DFT results

compound; symmetry; system; functional; remark; effective mass of electrons [m_e]; expt.
InGaZnO₄; R3m; sheared by +1.5% between the [112̄0] and [11̄00] axes; DFT-PBEsol; -; 0.19; unstrained InGaZnO4 (R-3m): electron mass 0.2 m_e (Seebeck coefficient against carrier density)
Na₄RuH₆; R3̄c; -; DFT (r2SCAN); -; 0.73; -
Ag₂YGaGeO₆; C2; -; DFT (r2SCAN); -; 0.47; -
CsTi2Cl7; P21/m; -; r²SCAN+U+rVV10; -; 20.00; -
BaCuRuF7; Cc; -; DFT (r2SCAN); -; 26.00; -
AlAsO4; F-43m; -; BLYP; -; 0.51; -
KSnS₃; P1̄; -; r²SCAN+rVV10; -; 0.75; -
wurtzite AlP; -; -2.25% biaxial strain parallel to (0001), zero out-of-plane strain; DFT (LDA); doubtful; 0.37; -
Ag4Hg2SeSI4; Cm; -; DFT (r2SCAN); -; 0.27; -
NaCdAsO4; I-4; on the lattice of NaZnAsO4; HSEsol; -; 0.41; -
RbHgRuBr₆; P312; -; r²SCAN+rVV10; -; 4.10; -
zeolite SSZ-24 (SiO₂); -; -; DFT (r2SCAN); -; 0.67; SiO2 (amorphous): electron mass 0.5 m_e (film, tunnelling effective mass, thermally grown thin oxide, Fowler-Nordheim tunnelling)
CoAs₂O₆; P3̄1m; -; r²SCAN+U; -; 0.36; -
Y2OH4; R-3m; -; r²SCAN+D3(BJ); -; 0.93; -
BeCd6Te7; R3; -; r²SCAN-L; -; 0.11; -
BiTeO₄F; C2/m; -; DFT (r2SCAN); -; 0.84; -
AgMo2O2(PO4)(P2O7); P21/c; -; r²SCAN+U; -; 6.20; -
In3ScO6; R-3; on the lattice of Y3ScO6; LAK; -; 0.25; -
TlBaSrYCu2O7; Pm; -; DFT (r2SCAN); -; 1.10; -
Cs(NH₃)₂NH₂; C222₁; -; r²SCAN+rVV10; -; 0.47; -
Hf3ZrO8; P-4m2; -; DFT (r2SCAN); -; 1.07; -
BaHOBr; P6₃mc; in the unit cell of SrHOBr; hybrid DFT (HSE06); doubtful; 0.78; -
BeAgVO₄; I4̄; -; hybrid DFT (HSE06); -; 1.83; -
C₇H₁₃NO₂S₂; P2₁; -; r²SCAN+rVV10; -; 5.90; -